DFT results

crystal	symmetry	expt.	functional	result
NaCaMgCrSi4O12	C2	-	r²SCAN+U	shortest Si–O bond length 1.59 Å; shortest Cr–O bond length 1.97 Å; shortest Mg–O bond length 2.02 Å; shortest Ca–O bond length 2.35 Å; shortest Na–O bond length 2.37 Å
rutile SnO2	P42/mnm	volume = 11.92 Å³/atom (diffraction)	r²SCAN	average volume per atom 12.1 Å^3/atom
RhIrO4	I4_1md, tetragonal	-	r²SCAN	abs. cross section per particle volume (small sphere in water, 400–700 nm) 14 μm²/μm³; abs. cross section per particle volume (small sphere in water, 700–1350 nm) 16 μm²/μm³
YRhIr2B2	Cmmm	-	r²SCAN	single-crystal elastic constant C44 123 GPa; single-crystal elastic constant C55 131 GPa; single-crystal elastic constant C66 158 GPa